Calculated properties

When SnGa₂GeSe₂ [No. 160] is calculated with SCAN+rVV10, the volume is 26 Å³ per atom.
When Re₂SSeTe₂ [No. 160] is calculated with HSE06 (remark: doubtful: it includes the strain energy of another functional's geometry), the E_f is 0.0 eV/atom.
We ran r2SCAN on Hf₂ScYN₄ [No. 74] and found that its Y 4d partial density of states at the Fermi level per eV per Y atom is 0.28, its Sc 3d partial density of states at the Fermi level per eV per Sc atom is 0.36, its Hf 5d partial density of states at the Fermi level per eV per Hf atom is 0.36 and its N 2p partial density of states at the Fermi level per eV per N atom is 0.074.
When MnP-type platinum monogermanide [No. 62] is calculated with r2SCAN+SOC, the volume is 16 Å³ per atom. Experimentally, it has a volume of 16.08 Å³/atom (diffraction).
We ran r2SCAN+U on Ti₄LaCa₃O₁₂ [No. 6] and found that its bulk modulus is 188 GPa.
We ran PBEsol on zinc-blende mercuric selenide ((111) biaxial strain, ε = -3%) and found that its frequency of the lowest Γ-point optical mode (negative values denote imaginary frequencies) is 129.5 cm^-1.
When ScAc₃P₂N₆ [No. 164] is calculated with HSE06, the calculated smallest direct band-gap energy Eg,dir is 2.06 eV, the calculated band gap including spin-orbit coupling is 1.88 eV and the calculated SOC-corrected minimum direct gap is 2.05 eV.
When In₄Au₃Ca₂ [No. 62] is calculated with r2SCAN, the stiffness coefficient c44 is 32.0 GPa, the stiffness coefficient c55 is 18.8 GPa and the stiffness coefficient c66 is 29.7 GPa.
When K₂LiTa₆O₂₄P₃ [No. 1] is calculated with r2SCAN, the calculated band-gap energy is 3.7 eV.
When TiCa₃O₅ [No. 129] is calculated with r2SCAN, the mass per unit volume is 3.09 g cm⁻³, the formation energy ΔEcp relative to the most competing phases is 60 meV per atom and the energy of cohesion is 6.08 eV/atom.
We ran r2SCAN+rVV10 on NiPS3 [C2/m] and found that its specific heat cv at 298 K is 0.570 J/g·K.
When Mn₇Ge [No. 225] is calculated with LDA, the electronic DOS in a window of about ±0.2 eV centered on the Fermi energy is 1.957 states/eV per atom, the spin polarisation of the electronic states near the Fermi level is 8.05 % and the maximum spin magnetic moment on a single atom is 2.585 μB.
When RhVGe [No. 62] is calculated with r2SCAN, the stiffness coefficient c11 is 199 GPa, the stiffness coefficient c12 is 115 GPa, the stiffness coefficient c13 is 126 GPa, the stiffness coefficient c22 is 287 GPa, the stiffness coefficient c23 is 128 GPa and the stiffness coefficient c33 is 329 GPa.
We ran r2SCAN+rVV10 on IrAg₂F₈ [No. 12] and found that its stiffness coefficient c46 is -0.3 GPa.
We ran r2SCAN on La2Pd5Zn [I4mm] (remark: elastically unstable) and found that its stiffness coefficient c11 is 46.2 GPa, its stiffness coefficient c12 is 158 GPa, its stiffness coefficient c13 is 55.0 GPa, its stiffness coefficient c33 is 97.3 GPa, its stiffness coefficient c44 is 12.4 GPa and its stiffness coefficient c66 is 15.3 GPa.
When C₁₄H₁₄MnN₁₀ [No. 14] is calculated with r2SCAN+rVV10, the highest spin moment in any atom-centred sphere is 4.07 μB, the mean spin splitting ⟨ΔEs⟩ of the filled bands (topmost 1 eV) is 0.011 eV, the splitting between spin-up and spin-down bands averaged over the bottom 1 eV of empty states is 0.025 eV and the energy of the most stable non-altermagnetic spin configuration with respect to the most stable altermagnetic one is -0.2 meV per magnetic atom.
We ran r2SCAN+rVV10 with HSE06 band edges on N incorporated on the Te sublattice in defect chalcopyrite zinc aluminum telluride (remark: further charges may be stable) and found that its PL band width W(300 K) for electron capture by the 0 state is 0.32 eV.
We ran HSE06 on interstitial Zn next to Cu incorporated on the Zn sublattice in zinc(II) oxide (ZnO) (remark: Cu_Zn–Zn_i(+2) has rearranged away from the named sites) and found that its total magnetic moment in charge state +2 is 1 μB.
When RbCsSiS₃ [No. 12] is calculated with HSE06, the calculated smallest direct band-gap energy Eg,dir is 4.02 eV and the calculated band gap including spin-orbit coupling is 3.99 eV.
When the Mo₃Ga(110)/potassium lutetium sulfide (101̄4) interface is calculated with r2SCAN+rVV10 (remark: this method failed a lab check: work of separation), the W_sep is 1.76 J m-2.
We ran r2SCAN+rVV10 on AgAuSnSe4 [Imma] and found that its interband part of Im ε(ω) at a photon energy of 0.5 eV is 27, its interband part of Im ε(ω) at a photon energy of 0.75 eV is 21, its interband part of Im ε(ω) at a photon energy of 1 eV is 15, its interband part of Im ε(ω) at a photon energy of 1.25 eV is 13, its interband part of Im ε(ω) at a photon energy of 1.5 eV is 9.6 and its interband part of Im ε(ω) at a photon energy of 2 eV is 7.5.
When Al₂Ni₂Si [No. 59] is calculated with r2SCAN, the worst-axis ρ0λ is 20.7 ×10⁻¹⁶ Ω m².
When WMgCa₂N₄ [No. 31] is calculated with r2SCAN, the mean Bader basin volume V_Bader of Ca is 13.2 Å³, the mean Bader basin volume V_Bader of Mg is 5.7 Å³, the mean Bader basin volume V_Bader of W is 12.6 Å³ and the mean Bader basin volume V_Bader of N is 19.6 Å³.
When the interface between indium(101) and W5Si3-structured pentatungsten trisilicide (101) is calculated with r2SCAN+rVV10, the W_sep is 2.26 J m-2, the min(W_sep, 2γ_metal) is 1.03 J m-2, the wetting angle is 0 deg and the film–substrate separation is 1.98 Å.